First-principles data

rock-salt HfC (Fm-3m), -1% biaxial strain in the (110) plane; DFT-PBEsol; resistivity at 300 K 12.9 μΩ cm [experiment: unstrained HfC (Fm-3m): resistivity = 37 μΩ cm (295 K, handbook value)]